EuIrC<sub>2</sub> (space group Amm2) | r²SCAN | heat of formation -0.23 eV atom⁻¹
Ni3C (space group P6322), on the lattice of Ni3N | LDA | density of states within about 0.2 eV of the Fermi energy 0.647 states/eV per atom
MoNBr2 (space group Ama2) | r2SCAN+rVV10 | heat of formation -0.47 eV atom⁻¹
MnFe<sub>2</sub>S<sub>4</sub> (space group R3m) | r2SCAN+rVV10 | calculated density 3.95 g/cc | E<sub>compound</sub> − E<sub>competing</sub> phases 43 meV/atom | cohesive energy of the solid 4.34 eV atom⁻¹ | Fermi-level density of states 0.56 per eV per atom
B2 rhodium aluminide, in the RhGa lattice | r2SCAN+SOC | density of states within about 0.2 eV of the Fermi energy 0.285 states/eV per atom | mean Fermi speed 5.564 10⁵ m/s
Sr<sub>2</sub>In (space group I4/mmm), non-spin-polarized | r²SCAN | calculated density 3.92 g/cc | Fermi-level density of states 0.728 per eV per atom
Hf<sub>2</sub>Te (space group P6<sub>3</sub>/mmc) | r²SCAN | calculated density 11.41 g/cc | E<sub>compound</sub> − E<sub>competing</sub> phases 85 meV/atom | cohesive energy of the solid 5.49 eV atom⁻¹ | Fermi-level density of states 0.35 per eV per atom
TiTaCu<sub>2</sub> (space group Pmmm) | GGA-PBE | heat of formation 0.05 eV atom⁻¹
rhombohedral Al4C3 (space group R-3m), +0.5% biaxial strain in the (0001) plane | PET-MAD-S 1.6 (machine-learned potential) | cell volume per atom 11.6 Å3/atom; vs expt.: unstrained Al4C3 (R-3m): volume = 11.42 Å³/atom (diffraction)
Na<sub>2</sub>CaTa<sub>2</sub>O<sub>7</sub> (space group I4/mmm) | r²SCAN | computed electronic band gap 2.59 eV
PtCdSb (space group F-43m) | r²SCAN | magnetization M 0.00 Bohr magnetons per atom
Al2BP3 (space group P3m1) | LDA | computed minimum direct band gap 1.292 eV
Ti<sub>7</sub>CrFe<sub>8</sub> (space group Pm-3m) | GGA-PBEsol | cell volume per atom 12.2 Å3/atom
IrSi<sub>3</sub>P<sub>3</sub> (space group Cm) | r²SCAN | calculated density 5.25 g/cc | E<sub>compound</sub> − E<sub>competing</sub> phases -106 meV/atom | cohesive energy of the solid 5.00 eV atom⁻¹
LaOs<sub>2</sub>Si<sub>2</sub> (space group I4/mmm) | r²SCAN | magnetization M 0.00 Bohr magnetons per atom
AlBP<sub>2</sub> (space group R3m), +1.6% strain applied along the [0001] axis | GGA-PBEsol | computed electronic band gap 0.22 eV
RbPb(CO<sub>3</sub>)Cl (space group P-6m2) | r²SCAN | ion-clamped dielectric constant (r²SCAN) 3.28
hcp potassium (space group P6<sub>3</sub>/mmc) | r²SCAN | bulk resistivity × MFP, basal plane 22.89 10⁻¹⁶ Ω m² | ρλ along the c-axis 22.91 10⁻¹⁶ Ω m²
Co<sub>4</sub>BeGaSi<sub>2</sub> (space group P4/mmm) | r²SCAN | direction-averaged CLTE at 300 K (full QHA with r2SCAN) 10.2 ppm/K | absolute ratio of negative- to positive-Grüneisen mode contributions to thermal expansion at 300 K, calculated with r²SCAN 0.0 %
Rb<sub>4</sub>PdBr<sub>2</sub> (space group I-42d) | r2SCAN+rVV10 | calculated density 3.89 g/cc | E<sub>compound</sub> − E<sub>competing</sub> phases 65 meV/atom | cohesive energy of the solid 2.60 eV atom⁻¹
Rb2Lu2HfO6 (space group Cm) | r2SCAN+rVV10 | lowest optical phonon frequency at Γ 54 cm⁻¹ | highest zone-centre vibrational frequency including the LO shift 600 cm⁻¹
NaZnN (space group F-43m) | r²SCAN | computed electronic band gap 0.00 eV
LaAuGe (space group P6<sub>3</sub>mc) | vdW-DF-C09 | cell volume per atom 23.1 Å3/atom; vs expt.: volume = 23.45 Å³/atom (diffraction)
Mg2Ag5Ga3 (space group R-3m) | GGA-PBE | shear modulus G 18 GPa | elastic modulus 48 GPa